Calculated properties

| Formula | Symmetry | Case | Functional | Remark | Result | expt. |
|---|---|---|---|---|---|---|
| KInSe2 | I-42d | - | M06-SX | - | theoretical smallest direct gap 2.364 eV | KInSe2 (C2/c): band gap = 2.71 eV (film, UV/visible spectroscopy) |
| Tl3NpO6 | Fm-3m | - | HSE | - | theoretical least direct gap 1.66 eV; theoretical band gap with spin-orbit coupling 1.39 eV; theoretical least direct gap with spin-orbit coupling 1.39 eV | - |
| AgCu2TaSe4 | P-42m | F on Se's site | r2SCAN+rVV10 with HSE06 band edges | - | unpaired electrons (charge +1) 0.00; unpaired electrons (charge 0) 1; unpaired electrons (charge -1) 0.00 | - |
| BiNbO4 | C2/c | (111) face, outermost layer O, subsurface O and BiO2 | r²SCAN | - | tensile surface stress averaged over directions 0.4 N/m | - |
| Ca5MgIn4 | P4/mmm | - | r²SCAN | - | reflectance (450 nm) 57 %; reflectance (550 nm) 58 %; reflectance (633 nm) 60 %; reflectance (650 nm) 61 % | - |
| AgBaOH | P4/nmm | - | GGA-PBEsol | - | formation energy -1.18 eV/atom | - |
| BaBeTh2N4 | Cmcm | - | r2SCAN shifted to the HSE06 gap | - | theoretical onset above band gap 0.70 eV; onset of direct absorption at 10 per μm 3.29 eV; direct absorption at 589 nm 0.00 per μm; efficiency of an ideal solar cell 0.5 μm thick by direct absorption 8.4 % | - |
| SrMgAg | - | thin film exposing the (100) face, thickness: approx. 8 Å, indexing: ordered cell | r²SCAN | - | work function 3.38 eV | - |
| K4GeSe4 | P-43n | missing Ge atom, 6c site (0.25, 0.5, 0), most favorable growth conditions for this defect | r2SCAN+rVV10 with HSE06 band edges | further charges may be stable | formation energy with Fermi level at valence band top (charge +2) -0.21 eV; formation energy with Fermi level at valence band top (charge +1) 0.27 eV; formation energy with Fermi level at valence band top (charge 0) 1.57 eV; formation energy with Fermi level at valence band top (charge -1) 3.74 eV; formation energy with Fermi level at valence band top (charge -2) 5.83 eV; formation energy with Fermi level at valence band top (charge -3) 9.07 eV | - |
| NiTi on amorphous SiO2 | - | - | r²SCAN | a learned potential made the glass | effective work function 3.864 eV; work function of the parted electrode 3.657 eV; unrelaxed work of separation 2.240 J/m² | - |
| Na2CaThSe4 | P2/m | - | r2SCAN+rVV10 | - | formation energy -1.89 eV/atom | - |
| tetragonal HgCdTe2(001) [zincblende (100)]/tetragonal Ca4Bi2O(001) | - | - | r2SCAN+rVV10 with HSE06 band edges | - | valence offset (film less substrate) -0.65 eV; conduction offset (film less substrate) -1.14 eV | - |